Zr3Sn (Pm-3m) was studied in r²SCAN, harmonic, at constant volume, where its harmonic heat capacity at 298 K by r2SCAN equals 96.4 J/(mol K). BaZn2(AsO4)2 (R-3) was studied in r²SCAN, harmonic, at constant volume, where its harmonic heat capacity at 298 K by r2SCAN equals 247 J/(mol K). Mn3Co4Si (I4/mmm) was studied in r²SCAN, harmonic, at constant volume, where its harmonic heat capacity at 298 K by r2SCAN equals 176.8 J/(mol K). Sc3IrO6 (R-3) was studied in r²SCAN, harmonic, at constant volume, where its harmonic heat capacity at 298 K by r2SCAN equals 188 J/(mol K). TiW4Si3 (I4/mcm) was studied in r²SCAN, harmonic, at constant volume, where its harmonic heat capacity at 298 K by r2SCAN equals 175.2 J/(mol K). MnCo3Ge2 (P-3m1) was studied in r²SCAN, harmonic, at constant volume, where its harmonic heat capacity at 298 K by r2SCAN equals 137.4 J/(mol K). In experiments on Cu2ZnSnS4 (I-4), the heat capacity is 190 J/(mol K) (polycrystal, 295 K, relaxation calorimetry). stannite-type copper zinc tin sulfide (Cu2ZnSnS4) was studied in r²SCAN, harmonic, at constant volume, where its harmonic heat capacity at 298 K by r2SCAN equals 181.6 J/(mol K). Y3GeN2 (P63/mmc) was studied in r²SCAN+rVV10, harmonic, at constant volume, where its harmonic heat capacity at 298 K by r2SCAN equals 130.2 J/(mol K). HfNb3C4 (R-3m) was studied in r²SCAN, harmonic, at constant volume, where its harmonic heat capacity at 298 K by r2SCAN equals 148.8 J/(mol K). Ca2ZnSe3 (Cc) was studied in r²SCAN+rVV10, harmonic, at constant volume, where its harmonic heat capacity at 298 K by r2SCAN equals 142.2 J/(mol K). Sc17B36Sb (R-3m) was studied in r²SCAN, harmonic, at constant volume, where its harmonic heat capacity at 298 K by r2SCAN equals 869 J/(mol K). Within r²SCAN, harmonic, at constant volume, CO2 (I-42d) is found to have a harmonic heat capacity at 298 K by r2SCAN of 32.4 J/(mol K). Within r²SCAN, harmonic, at constant volume, Hf4N5 (I4/m) is found to have a harmonic heat capacity at 298 K by r2SCAN of 173.7 J/(mol K). In the lab, Cu2GeS3 (high-temperature, F-43m) shows a heat capacity of 151 J/(mol K) (300 K). Within r²SCAN, harmonic, at constant volume, copper germanium sulphide (Cu2GeS3) (Imm2) is found to have a harmonic heat capacity at 298 K by r2SCAN of 135.6 J/(mol K). Within r²SCAN, harmonic, at constant volume, Eu2Cu3Ag6In8 (R-3m) is found to have a harmonic heat capacity at 298 K by r2SCAN of 464 J/(mol K). Ca2PdGe3 (P6/mmm) was studied in r²SCAN, harmonic, at constant volume, where its harmonic heat capacity at 298 K by r2SCAN equals 142.2 J/(mol K). In experiments on LiBO2 (P21/c), the heat capacity is 59.8 J/(mol K) (298.15 K). Within r²SCAN, harmonic, at constant volume, γ-lithium metaborate (LiBO2) is found to have a harmonic heat capacity at 298 K by r2SCAN of 53.2 J/(mol K). Measurements on Ag3Sb (phase not stated) find a heat capacity of 103 J/(mol K) (290 to 373 K, mean over 17-100 C). Within r²SCAN, harmonic, at constant volume, Ag3Sb (P63/mmc) is found to have a harmonic heat capacity at 298 K by r2SCAN of 98.4 J/(mol K). Within r²SCAN, harmonic, at constant volume, SmNiGa (P-62m) (element: Ni) is found to have a harmonic heat capacity at 298 K by r2SCAN of 72.3 J/(mol K). Within r²SCAN, harmonic, at constant volume, Y3RhO (Pnma) is found to have a harmonic heat capacity at 298 K by r2SCAN of 117.0 J/(mol K). SrZn2As2 (P-3m1) was studied in r²SCAN, harmonic, at constant volume, where its harmonic heat capacity at 298 K by r2SCAN equals 119.5 J/(mol K). Y2TiO5 (Pnma) was studied in r²SCAN, harmonic, at constant volume, where its harmonic heat capacity at 298 K by r2SCAN equals 154.4 J/(mol K). Sr5Ge2Te2 (Cmce) was studied in r²SCAN+rVV10, harmonic, at constant volume, where its harmonic heat capacity at 298 K by r2SCAN equals 219.6 J/(mol K). Cs2HgSiTe4 (C2) was studied in r²SCAN+rVV10, harmonic, at constant volume, where its harmonic heat capacity at 298 K by r2SCAN equals 192.8 J/(mol K).